First-principles data

CaSiO2 (space group P21); r²SCAN; calculated band gap E_g: 0.5 eV
Ca7BeTi8Te8O48 (space group P312); HSEsol; calculated band gap E_g: 4.3 eV
K2Li2NpTe4 (space group C2/m); HSE; calculated band gap E_g: 1.4 eV
Li2C2 (space group Immm); HSE; calculated band gap E_g: 4.7 eV
Fr2Tl2I3Br (space group Pm), -1% uniaxial strain parallel to [001]; r2SCAN+SOC; calculated band gap E_g: 3.0 eV
C10H16Li4N2O10 (space group P-1); HSE; calculated band gap E_g: 6.1 eV
TaV2P6 (space group C2/m); r²SCAN; calculated band gap E_g: 0.0 eV
CaHfV2O8 (space group I-4m2); HSE; calculated band gap E_g: 4.1 eV
Ba5OS4 (space group I4); HSE; calculated band gap E_g: 3.2 eV
Zn5Se4S (space group R3m); GW (G₀W₀@r2SCAN); calculated band gap E_g: 2.8 eV [experimental value: ZnS0.2Se0.8 (P63mc): band gap = 2.84 eV (nanostructure, UV-vis absorption edge)]
CuOsF6 (space group R-3); HSE; calculated band gap E_g: 0.5 eV
MgCdS2 (space group Cm); HSE; calculated band gap E_g: 3.2 eV
Na2LiRhH6 (space group Fm-3m); HISS; calculated band gap E_g: 4.8 eV
TaPt5 (space group C2/m); BLYP; calculated band gap E_g: 0.0 eV
Cu2HgGeTeSe3 (space group Cm); HSE; calculated band gap E_g: 0.5 eV
Ti2Pt2GeSi (space group P-4m2), (001) plane strained biaxially by -1.2%; r²SCAN; calculated band gap E_g: 1.0 eV